First-principles data

MACE-MPA-0 (machine-learned potential) predicts that Mo<sub>5</sub>MgS<sub>8</sub> (F-43m) (remark: without LO-TO splitting) has a highest zone-center phonon of 518 cm-1. r²SCAN gives Ni<sub>4</sub>Sc<sub>3</sub>Ge<sub>4</sub> (Immm) a states at the Fermi level per eV per atom of its element (Sc 3d) of 0.56, a states at the Fermi level per eV per atom of its element (Ni 3d) of 0.50, a states at the Fermi level per eV per atom of its element (Ge 4s) of 0.011 and a states at the Fermi level per eV per atom of its element (Ge 4p) of 0.29. PET-MAD-S 1.6 (machine-learned potential) gives BiTi (P2<sub>1</sub>3) a formation energy of -0.19 eV/atom. PBEsol+DMFT gives Co<sub>2</sub>La<sub>2</sub>Mg (Cmmm) a largest lasting moment of a d shell in the paramagnet of 0.384 μB, a largest instantaneous moment of a d shell of 1.478 μB and a mass enhancement of the quasiparticles of 1.444. HSE06+SOC gives hole transport in SnZnO<sub>2</sub> (C2/m) a Seebeck coefficient at 600 K (doping 1e+18 per cm³) of 755 μV/K, a Seebeck coefficient at 600 K (doping 1e+19 per cm³) of 557 μV/K, a Seebeck coefficient at 600 K (doping 1e+20 per cm³) of 358 μV/K and a Seebeck coefficient at 600 K (doping 1e+21 per cm³) of 161 μV/K. r²SCAN predicts that Cu<sub>2</sub>BaSi<sub>2</sub> (Cmcm) has a shear modulus of 23.6 GPa, a Young's modulus of 62.4 GPa, a Poisson ratio of 0.32, a density of 5.13 g/cm³, a hydrostatic bulk modulus of 57.2 GPa and a universal anisotropy index of 2.3. r²SCAN gives AlScLu<sub>2</sub>O<sub>6</sub> (C2/m) (+3% uniaxial deformation along [010], cell otherwise fixed) a calculated smallest direct gap of 4.420 eV. r²SCAN predicts that Ga<sub>6</sub>V<sub>5</sub>Ta (P2/m) has a formation energy of -0.26 eV/atom. r2SCAN+SOC predicts that RhMgF<sub>6</sub> (P312) has a magnetic anisotropy constant of -9.09 MJ/m³ and a magnetic anisotropy energy of -5.3 meV per magnetic atom. HSE06 predicts that Ce<sub>15</sub>B<sub>8</sub>N<sub>25</sub> (R-3c) has a calculated band gap of 0.58 eV. r2SCAN+rVV10 gives the 1T-TaS<sub>2</sub>/monolayer HfSe<sub>2</sub> contact a unrelaxed work of separation of 0.272 J/m², a spacing of 3.28 Å and a work function of the contact of 5.18 eV. r²SCAN predicts that the (3 1 0) surface of Ti<sub>5</sub>Te<sub>4</sub> (I4/m) (Te-terminated, with Ti, Te and Ti beneath) has a surface energy of 0.41 J/m2. HSE06 predicts that F-43m CuBr(110) on P-4m2 AlGaAs2(100) [zincblende (110)] (remark: not checked against measurements) has a valence offset (film less substrate) of -0.60 eV and a conduction offset (film less substrate) of -0.18 eV. r2SCAN+rVV10 gives P63/mmc V2AlC(10-10) on P4/nmm SrTiN2(001) (remark: this method failed a lab check: work of separation) a work of separation of 1.08 J/m². r2SCAN+SOC gives hole transport in Ta<sub>2</sub>O<sub>5</sub> (Cm) a highest power factor over relaxation time (300 K) of 14 ×10¹⁰ W/(m K² s), a highest power factor over relaxation time (600 K) of 24 ×10¹⁰ W/(m K² s) and a highest power factor over relaxation time (900 K) of 27 ×10¹⁰ W/(m K² s). r2SCAN+U+rVV10 predicts that MnHgK<sub>2</sub>Cl<sub>6</sub> (P-1) has a mean Bader basin volume (K) of 22.2 Å³, a mean Bader basin volume (Hg) of 19.4 Å³, a mean Bader basin volume (Mn) of 11.0 Å³ and a mean Bader basin volume (Cl) of 30.6 Å³. r²SCAN gives SnInAu<sub>2</sub>La (P4/nmm) an electrons per atom (filled shells, In 5s) of 1.2, a band centre from the Fermi level (filled shells, In 5s) of -5.79 eV, an electrons per atom (filled shells, In 5p) of 2.3, a band centre from the Fermi level (filled shells, In 5p) of -3.03 eV, an electrons per atom (filled shells, Sn 5s) of 1.5 and a band centre from the Fermi level (filled shells, Sn 5s) of -7.82 eV. r²SCAN gives Mg2Am3Sb3O14 (R-3m) an energy above hull of 0.0 meV/atom, a cohesive energy of 5.13 eV/atom, a density of 8.18 g/cm³ and a formation energy with spin-orbit coupling of -2.516 eV/atom. r²SCAN predicts that SrNiF6 (R-3) has a shear modulus of 10 GPa and a Young's modulus of 28 GPa. In experiments on Nb2O2F3 (C2/c), b = 5.161 Å (X-ray diffraction, on the paper's own axes). r²SCAN gives Nb<sub>2</sub>O<sub>2</sub>F<sub>3</sub> (C2/c) a lattice constant a of 13.00 Å, a lattice constant b of 5.176 Å, a lattice constant c of 5.716 Å, a density of 5.059 g/cm³, a mean distance to the nearest neighbour of 2.011 Å and a β of the conventional cell of 110.2 °. r2SCAN+rVV10 predicts that GaInSeS<sub>2</sub> (Cmc2<sub>1</sub>) has an energy given off on taking up O2 of 4.67 eV per molecule and a mass that the first step takes up as O2 of 4.9 %. r²SCAN gives MgIn9Ga2 (P4/mmm) an electrons per atom (filled shells, Ga 4p) of 1.7 and a band centre from the Fermi level (filled shells, Ga 4p) of -3.57 eV. r2SCAN+rVV10 predicts that InNaK<sub>2</sub>I<sub>6</sub> (R3) has an energy above hull of 49 meV/atom, a cohesive energy of 2.62 eV/atom, a density of 4.02 g/cm³ and a formation energy with spin-orbit coupling of -1.173 eV/atom. r²SCAN predicts that V<sub>4</sub>C<sub>3</sub> (Cmmm) has a unscreened plasma energy of free electrons of 3.88 eV, a least unscreened plasma energy over polarisations of 3.07 eV, a lowest plasmon of 13.00 eV, a sunlight absorbed by an opaque piece of 42 %, a daylight through a 10 nm film of 20 % and a width of hyperbolic range of 0.00 eV. HSE06 predicts that SnMgAg<sub>2</sub>Te<sub>4</sub> (I-4) (carriers: holes) has a hole mass in HSE06, in the lightest direction of 0.44 mₑ, a hole mass in HSE06, in the heaviest direction of 0.54 mₑ, an assured density-of-states mass of the holes in HSE06 of 0.49 mₑ, a complexity factor of the holes in HSE06 of 1.0, an assured complexity factor of the holes in HSE06 of 1.0 and a least vertical distance from the holes' band to the next, near its edge, in HSE06 of 0.01 eV. evGW0 from r2SCAN gives C2H6Se2 (Fdd2) a least direct gap by evGW0 of 4.74 eV. r2SCAN+U predicts that FeMgGe<sub>2</sub>O<sub>6</sub> (C2/c) (T = 300 K) has a lattice thermal conductivity (a) of 9.1 W/(m K), a lattice thermal conductivity (b) of 8.5 W/(m K) and a lattice thermal conductivity (c) of 13 W/(m K). r2SCAN+rVV10 with HSE06 band edges gives monolayer HfNI stacked on monolayer HfSSe (remark: this method failed a lab check: barrier for holes) a hole barrier from the lower sheet into the upper of -0.956 eV. r²SCAN predicts that ZrHf<sub>3</sub>O<sub>8</sub> (P-1) has a percent change of axes for 1 percent of volume (a) of 0.41, a percent change of axes for 1 percent of volume (b) of 0.55 and a percent change of axes for 1 percent of volume (c) of 0.07. r2SCAN+rVV10 shifted to the HSE06 gap gives Cs2RbHg2Br7 (I4/mmm) a refractive index at long wavelengths of 2.04, an electronic permittivity of 4.16, a refractive index at 589 nm of 2.24, a birefringence at long wavelengths of 0.020, a birefringence at 589 nm of 0.109 and an onset of direct absorption at 1 per μm of 1.80 eV. r²SCAN gives the (1 0 1) surface of Sn<sub>2</sub>TiO<sub>6</sub> (P4<sub>2</sub>/mnm) (terminated by a half layer of Ti, with O beneath) a tensile surface stress averaged over directions of -0.4 N/m. r²SCAN gives AcRhPO (P4/nmm) an electrons per atom (filled shells, Ac 6d) of 1.3, a band centre from the Fermi level (filled shells, Ac 6d) of -4.20 eV, an electrons per atom (filled shells, Ac 5f) of 0.4, a band centre from the Fermi level (filled shells, Ac 5f) of -3.73 eV, an electrons per atom (filled shells, Rh 4d) of 8.3 and a band centre from the Fermi level (filled shells, Rh 4d) of -3.67 eV.